Calculated properties

Within PET-OMAD-S (machine-learned potential), Ti₃Au [P4/mmm] (biaxially strained by -1% in the (001) plane) is found to have an average volume per atom of 16.4 A^3/atom. In the lab, unstrained Ti3Au (Pm-3m) shows a volume of 17.83 Å³/atom (diffraction). Within r²SCAN, Fe₂Am₂O₃Se₂ [I4/mmm] is found to have an average volume per atom of 16.5 A^3/atom. Li₁₆Cu₅Al₁₁ [F4̄3m] was studied in GGA-PBEsol, where its average volume per atom equals 14.2 A^3/atom. Within HSE, CdIn₂Se₄ (cadmium indium selenide) [I4/m] is found to have an average volume per atom of 30.2 A^3/atom. CoFe2O4 [Imma] was studied in GGA-PBE, where its average volume per atom equals 10.4 A^3/atom. TiPt₃S₈ [P3̄m1] was studied in rev-vdW-DF2, where its average volume per atom equals 18.6 A^3/atom. BaCa₃O₄ [P6₃/mmc] was studied in rigid-ion Morse (force field), where its average volume per atom equals 15.7 A^3/atom. Na₂UO₄ (sodium monouranate) [Cmmm] was studied in r²SCAN, where its average volume per atom equals 16.1 A^3/atom. Measurements on Na2UO4 (Pccn) find a volume of 14.49 Å³/atom (diffraction). Within r²SCAN, KLiTiO₃ [Cmcm] is found to have an average volume per atom of 12.5 A^3/atom. Within r²SCAN, BaSeF [C2/m] is found to have an average volume per atom of 24.6 A^3/atom. Within r²SCAN+rVV10, C34H31NO2 [P1] is found to have an average volume per atom of 8.8 A^3/atom. delafossite silver aluminium oxide [R3̄m] (+1.5% axial strain in the [112̄0] direction) was studied in SCAN, where its average volume per atom equals 11.0 A^3/atom. Experiment gives unstrained AgAlO2 (P63/mmc) a volume of 11.09 Å³/atom (diffraction). CaAg₂S₂ [P3̄m1] (under 5 GPa pressure) was studied in HSE, where its average volume per atom equals 19.5 A^3/atom. Within CHGNet 0.3.0 (machine-learned potential), SrAg₅ [P6/mmm] is found to have an average volume per atom of 22.4 A^3/atom. When it is measured, the volume is 21.29 Å³/atom (diffraction). Within r²SCAN+rVV10, C₉H₁₆B₉NO [P1̄] is found to have an average volume per atom of 8.8 A^3/atom. Within PET-OMAD-S (machine-learned potential), In₂PSb [Pmn2₁] is found to have an average volume per atom of 29.6 A^3/atom. Within r²SCAN, LiLaMo₂O₈ [I4̄] is found to have an average volume per atom of 13.4 A^3/atom. CaI₂ (calcium diiodide) [R3̄m] was studied in PET-MAD-S 1.6+D3(BJ) (machine-learned potential), where its average volume per atom equals 40.1 A^3/atom. Within DFT-LDA, 1T-palladium ditelluride (-0.75% axial strain in the [0001] direction) is found to have an average volume per atom of 23.3 A^3/atom. In the lab, unstrained PdTe2 (P-3m1) shows a volume of 23.90 Å³/atom (113 K, diffraction). MgBe₄SSe₄ [R3m] (biaxially strained by +3% in the (101̄0) plane) was studied in GGA-PBEsol, where its average volume per atom equals 18.7 A^3/atom. Within r²SCAN+rVV10, C₂₇H₃₃N₃O₅ [P1] is found to have an average volume per atom of 8.3 A^3/atom. BaCr₄S₇ [P2₁/c] was studied in r²SCAN, where its average volume per atom equals 19.2 A^3/atom. Within DFT-LDA, YCu₃P [I4mm] is found to have an average volume per atom of 14.4 A^3/atom. HfMoSn [I4mm] was studied in OFR2, where its average volume per atom equals 18.9 A^3/atom. CeIrAl₄Si₂ [P4/mmm] was studied in PET-OMat-S (machine-learned potential), where its average volume per atom equals 18.1 A^3/atom. In2VAsSe6 [Pm] was studied in r²SCAN+rVV10, where its average volume per atom equals 26.4 A^3/atom. LaCu₂Zn₁₀ [Fmmm] was studied in r²SCAN, where its average volume per atom equals 15.3 A^3/atom. Nb₂AsP [Cm] was studied in DFT-LDA, where its average volume per atom equals 16.1 A^3/atom. AcPd₂As₂ [I4/mmm] was studied in r²SCAN, where its average volume per atom equals 20.5 A^3/atom. CdZnSn₂O₆ [P1̄] was studied in HSEsol, where its average volume per atom equals 12.3 A^3/atom. rock-salt SnAs [Fm-3m] was studied in GGA-PBEsol, where its average volume per atom equals 23.3 A^3/atom. LaCuGe₃ [Cmmm] was studied in r²SCAN, where its average volume per atom equals 20.1 A^3/atom.